compound	symmetry	system	theory	result	observed
CSi₇	Amm2	-	DFT-r2SCAN	lowest Γ-point phonon frequency excluding acoustic modes (imaginary reported as negative) 106.0 cm^-1; mean linear expansion coefficient α at 300 K 2.858 ppm/°C; Grüneisen coefficient at a temperature of 300 K 0.500; Cp(300 K) 152.40 J/(mol K); entropy at 298.15 K 138.24 J/(mol K)	-
Pd-Pt-Al compound Pd₂PtAl	P4/mmm	-	DFT-PBEsol	lowest Γ-point phonon frequency excluding acoustic modes (imaginary reported as negative) 105.0 cm^-1; mean linear expansion coefficient α at 300 K 10.19 ppm/°C; Grüneisen coefficient at a temperature of 300 K 2.325; Cp(300 K) 96.52 J/(mol K); entropy at 298.15 K 135.24 J/(mol K)	-
GaAl5Sb6	Pmm2	-	DFT-r2SCAN	lowest Γ-point phonon frequency excluding acoustic modes (imaginary reported as negative) 47.54 cm^-1; mean linear expansion coefficient α at 300 K 4.602 ppm/°C; Grüneisen coefficient at a temperature of 300 K 0.594; Cp(300 K) 275.2 J/(mol K); entropy at 298.15 K 401.3 J/(mol K)	-
HfGeO4	Cmmm	-	DFT-r2SCAN	lowest Γ-point phonon frequency excluding acoustic modes (imaginary reported as negative) 140.7 cm^-1; mean linear expansion coefficient α at 300 K 3.557 ppm/°C; Grüneisen coefficient at a temperature of 300 K 0.915; Cp(300 K) 110.58 J/(mol K); entropy at 298.15 K 104.28 J/(mol K)	-
Ba2CdWO6	I4/m	-	DFT-PBEsol	lowest Γ-point phonon frequency excluding acoustic modes (imaginary reported as negative) 44.04 cm^-1; direction-averaged optical dielectric constant 4.908; mean linear expansion coefficient α at 300 K 10.79 ppm/°C; Grüneisen coefficient at a temperature of 300 K 1.783; Cp(300 K) 210.8 J/(mol K); entropy at 298.15 K 271.2 J/(mol K)	-
Ga₅P₂As₂Sb	Imm2	-	DFT-r2SCAN	lowest Γ-point phonon frequency excluding acoustic modes (imaginary reported as negative) 53.86 cm^-1; mean linear expansion coefficient α at 300 K 5.410 ppm/°C; Grüneisen coefficient at a temperature of 300 K 0.717; Cp(300 K) 228.7 J/(mol K); entropy at 298.15 K 314.1 J/(mol K)	-
Zr-Au compound ZrAu	P4/nmm	-	PET-OMAD-S (machine-learned potential)	lowest Γ-point phonon frequency excluding acoustic modes (imaginary reported as negative) 93.20 cm^-1; mean linear expansion coefficient α at 300 K 9.513 ppm/°C; Grüneisen coefficient at a temperature of 300 K 1.811; Cp(300 K) 48.88 J/(mol K); entropy at 298.15 K 79.42 J/(mol K)	-
A15 wolfram (W)	-	-	PET-OMAD-S (machine-learned potential)	lowest Γ-point phonon frequency excluding acoustic modes (imaginary reported as negative) 111.3 cm^-1; mean linear expansion coefficient α at 300 K 4.665 ppm/°C; Grüneisen coefficient at a temperature of 300 K 1.725; Cp(300 K) 23.96 J/(mol K); entropy at 298.15 K 34.34 J/(mol K)	W (bcc, Im-3m): Grüneisen parameter 1.62, standard entropy 32.64 J/(mol K) (298.15 K); W (phase not stated): linear thermal expansion coefficient 4.5 10⁻⁶/K (298 K, along fiber axis), heat capacity 5.81 cal/(mol K) (300 K, from fit to measurements)
Nb-Mo-Ru compound Nb₂MoRu	P4/mmm	-	PET-OMAD-S (machine-learned potential)	lowest Γ-point phonon frequency excluding acoustic modes (imaginary reported as negative) 139.9 cm^-1; mean linear expansion coefficient α at 300 K 6.649 ppm/°C; CTE perpendicular to c at 300 K 5.810 ppm/°C; αc at 300 K 8.328 ppm/°C; Grüneisen coefficient at a temperature of 300 K 1.810; Cp(300 K) 94.64 J/(mol K)	-
epsilon-elemental manganese (Mn)	-	-	DFT-PBEsol	lowest Γ-point phonon frequency excluding acoustic modes (imaginary reported as negative) 128.6 cm^-1; mean linear expansion coefficient α at 300 K 8.968 ppm/°C; CTE perpendicular to c at 300 K 10.66 ppm/°C; αc at 300 K 5.584 ppm/°C; Grüneisen coefficient at a temperature of 300 K 2.184; Cp(300 K) 24.25 J/(mol K)	Mn (I-43m): linear thermal expansion coefficient 23 10⁻⁶/K; Mn (alpha, I-43m): heat capacity 26.32 J/(mol K) (298 K); Mn (complex bcc, I-43m): linear thermal expansion coefficient 22 10⁻⁶/K (293 K); Mn (complex cubic, I-43m): linear thermal expansion coefficient 22.8 10⁻⁶/K (293 to 373 K); Mn (cubic): Grüneisen parameter 2.5 (293 K)
titanium niobium carbide (TiNbC)	R3m	-	DFT-PBEsol	lowest Γ-point phonon frequency excluding acoustic modes (imaginary reported as negative) 220.0 cm^-1; mean linear expansion coefficient α at 300 K 4.535 ppm/°C; Grüneisen coefficient at a temperature of 300 K 1.012; Cp(300 K) 59.31 J/(mol K); entropy at 298.15 K 59.31 J/(mol K)	-
titanium iridium silicide (TiIrSi)	Pnma	-	DFT-r2SCAN	lowest Γ-point phonon frequency excluding acoustic modes (imaginary reported as negative) 87.03 cm^-1; mean linear expansion coefficient α at 300 K 7.120 ppm/°C; Grüneisen coefficient at a temperature of 300 K 1.869; Cp(300 K) 68.19 J/(mol K); entropy at 298.15 K 81.42 J/(mol K)	-
Bi2O2Se	I4/mmm	at 5 GPa	DFT-r2SCAN	lowest Γ-point phonon frequency excluding acoustic modes (imaginary reported as negative) 64.57 cm^-1; mean linear expansion coefficient α at 300 K 12.47 ppm/°C; CTE perpendicular to c at 300 K 11.64 ppm/°C; αc at 300 K 14.14 ppm/°C; Grüneisen coefficient at a temperature of 300 K 1.952; Cp(300 K) 113.20 J/(mol K)	Bi2O2Se (I4/mmm) at ambient pressure: linear thermal expansion coefficient 28.2 10⁻⁶/K (along c, 298 to 398 K, X-ray diffraction)
ZrTe₂ (zirconium(IV) telluride)	P2₁/m	-	DFT-PBEsol	lowest Γ-point phonon frequency excluding acoustic modes (imaginary reported as negative) 57.35 cm^-1; mean linear expansion coefficient α at 300 K 9.611 ppm/°C; Grüneisen coefficient at a temperature of 300 K 1.028; Cp(300 K) 73.62 J/(mol K); entropy at 298.15 K 125.31 J/(mol K)	ZrTe2 (P-3m1): heat capacity 74.1 J/(mol K) (298.15 K, low-temperature calorimetry), standard entropy 124.2 J/(mol K) (298.15 K, low-temperature calorimetry)
L12 TiIr3	Pm-3m	-	DFT-r2SCAN	lowest Γ-point phonon frequency excluding acoustic modes (imaginary reported as negative) 130.0 cm^-1; mean linear expansion coefficient α at 300 K 6.705 ppm/°C; Grüneisen coefficient at a temperature of 300 K 2.318; Cp(300 K) 97.52 J/(mol K); entropy at 298.15 K 132.04 J/(mol K)	-
scandium yttrium aluminum nitride (Sc₃YAl₂N₆)	P-3m1	-	PET-OMAD-S (machine-learned potential)	lowest Γ-point phonon frequency excluding acoustic modes (imaginary reported as negative) 92.68 cm^-1; mean linear expansion coefficient α at 300 K 9.489 ppm/°C; Grüneisen coefficient at a temperature of 300 K 1.968; Cp(300 K) 231.7 J/(mol K); entropy at 298.15 K 200.0 J/(mol K)	-
HgAg2SiS4	I-42m	-	DFT-r2SCAN	lowest Γ-point phonon frequency excluding acoustic modes (imaginary reported as negative) 21.84 cm^-1; mean linear expansion coefficient α at 300 K 4.366 ppm/°C; Grüneisen coefficient at a temperature of 300 K 0.496; Cp(300 K) 180.00 J/(mol K); entropy at 298.15 K 298.88 J/(mol K)	-
Sr₂SSe	R-3m	-	DFT-PBEsol	lowest Γ-point phonon frequency excluding acoustic modes (imaginary reported as negative) 103.1 cm^-1; mean linear expansion coefficient α at 300 K 13.76 ppm/°C; CTE perpendicular to c at 300 K 14.00 ppm/°C; αc at 300 K 13.29 ppm/°C; Grüneisen coefficient at a temperature of 300 K 1.438; Cp(300 K) 97.56 J/(mol K)	-
SnPbSi₂O₈	Cmm2	-	DFT-PBEsol	lowest Γ-point phonon frequency excluding acoustic modes (imaginary reported as negative) 100.9 cm^-1; mean linear expansion coefficient α at 300 K 5.936 ppm/°C; Grüneisen coefficient at a temperature of 300 K 1.268; Cp(300 K) 211.3 J/(mol K); entropy at 298.15 K 186.1 J/(mol K)	-
Mg3BN3	P4/mmm	at 5 GPa	PET-OMAD-S (machine-learned potential)	lowest Γ-point phonon frequency excluding acoustic modes (imaginary reported as negative) 161.8 cm^-1; mean linear expansion coefficient α at 300 K 10.10 ppm/°C; CTE perpendicular to c at 300 K 12.62 ppm/°C; αc at 300 K 5.055 ppm/°C; Grüneisen coefficient at a temperature of 300 K 1.435; Cp(300 K) 122.85 J/(mol K)	-
copper mercury gallium sulfide (CuHg₂GaS₄)	I-4	-	DFT-PBEsol	lowest Γ-point phonon frequency excluding acoustic modes (imaginary reported as negative) 36.64 cm^-1; mean linear expansion coefficient α at 300 K 5.992 ppm/°C; Grüneisen coefficient at a temperature of 300 K 0.726; Cp(300 K) 184.48 J/(mol K); entropy at 298.15 K 289.76 J/(mol K)	-
ScInN2	P4/nmm	-	DFT-r2SCAN	lowest Γ-point phonon frequency excluding acoustic modes (imaginary reported as negative) 117.9 cm^-1; mean linear expansion coefficient α at 300 K 8.637 ppm/°C; CTE perpendicular to c at 300 K 8.807 ppm/°C; αc at 300 K 8.297 ppm/°C; Grüneisen coefficient at a temperature of 300 K 1.875; Cp(300 K) 80.84 J/(mol K)	-
AlB₃N₄	P-43m	-	PET-OMAD-S (machine-learned potential)	lowest Γ-point phonon frequency excluding acoustic modes (imaginary reported as negative) 450.3 cm^-1; mean linear expansion coefficient α at 300 K 2.734 ppm/°C; Grüneisen coefficient at a temperature of 300 K 0.937; Cp(300 K) 89.60 J/(mol K); entropy at 298.15 K 45.760 J/(mol K)	-
scandium aluminum nitride (Sc₄AlN₅)	Immm	-	PET-OMAD-S (machine-learned potential)	lowest Γ-point phonon frequency excluding acoustic modes (imaginary reported as negative) 103.5 cm^-1; mean linear expansion coefficient α at 300 K 11.01 ppm/°C; Grüneisen coefficient at a temperature of 300 K 2.358; Cp(300 K) 191.0 J/(mol K); entropy at 298.15 K 154.8 J/(mol K)	-
indium gallium aluminum antimonide (InGa₂Al₂Sb₅)	I-4m2	-	DFT-PBEsol	lowest Γ-point phonon frequency excluding acoustic modes (imaginary reported as negative) 36.45 cm^-1; mean linear expansion coefficient α at 300 K 4.178 ppm/°C; Grüneisen coefficient at a temperature of 300 K 0.488; Cp(300 K) 235.2 J/(mol K); entropy at 298.15 K 385.3 J/(mol K)	-
NiB	I41/amd	-	DFT-PBEsol	lowest Γ-point phonon frequency excluding acoustic modes (imaginary reported as negative) 144.4 cm^-1; mean linear expansion coefficient α at 300 K 8.622 ppm/°C; Grüneisen coefficient at a temperature of 300 K 1.813; Cp(300 K) 38.34 J/(mol K); entropy at 298.15 K 35.50 J/(mol K)	NiB (Cmcm): heat capacity 34.63 J/(mol K) (298.15 K), standard entropy 30.1 J/(mol K) (298 K)
Ti3CN2	I4/mmm	-	PET-OMAD-S (machine-learned potential)	lowest Γ-point phonon frequency excluding acoustic modes (imaginary reported as negative) 230.4 cm^-1; mean linear expansion coefficient α at 300 K 6.285 ppm/°C; Grüneisen coefficient at a temperature of 300 K 1.635; Cp(300 K) 106.50 J/(mol K); entropy at 298.15 K 83.04 J/(mol K)	-
GeSn₂SiO₈	Cmm2	-	DFT-PBEsol	lowest Γ-point phonon frequency excluding acoustic modes (imaginary reported as negative) 131.8 cm^-1; direction-averaged optical dielectric constant 4.329; mean linear expansion coefficient α at 300 K 4.848 ppm/°C; Grüneisen coefficient at a temperature of 300 K 1.088; Cp(300 K) 211.9 J/(mol K); entropy at 298.15 K 181.0 J/(mol K)	-
silver thallium telluride (AgTlTe)	Pnma	-	DFT-PBEsol	lowest Γ-point phonon frequency excluding acoustic modes (imaginary reported as negative) 24.43 cm^-1; mean linear expansion coefficient α at 300 K 22.52 ppm/°C; Grüneisen coefficient at a temperature of 300 K 2.014; Cp(300 K) 76.98 J/(mol K); entropy at 298.15 K 170.46 J/(mol K)	standard entropy 178.7 J/(mol K) (298 K, EMF)
magnesium cadmium selenide (MgCd₃Se₄)	P-43m	-	PET-OMAD-S (machine-learned potential)	lowest Γ-point phonon frequency excluding acoustic modes (imaginary reported as negative) 37.40 cm^-1; mean linear expansion coefficient α at 300 K 3.621 ppm/°C; Grüneisen coefficient at a temperature of 300 K 0.376; Cp(300 K) 190.88 J/(mol K); entropy at 298.15 K 329.04 J/(mol K)	-
Hf2Nb2CN3	Pmmm	-	DFT-PBEsol	lowest Γ-point phonon frequency excluding acoustic modes (imaginary reported as negative) 114.8 cm^-1; mean linear expansion coefficient α at 300 K 5.650 ppm/°C; Grüneisen coefficient at a temperature of 300 K 1.727; Cp(300 K) 158.00 J/(mol K); entropy at 298.15 K 168.08 J/(mol K)	-
lead tin selenide (Pb₂SnSe₃)	P-3m1	-	PET-OMAD-S (machine-learned potential)	lowest Γ-point phonon frequency excluding acoustic modes (imaginary reported as negative) 41.62 cm^-1; mean linear expansion coefficient α at 300 K 22.95 ppm/°C; CTE perpendicular to c at 300 K 25.76 ppm/°C; αc at 300 K 17.32 ppm/°C; Grüneisen coefficient at a temperature of 300 K 2.208; Cp(300 K) 154.32 J/(mol K)	-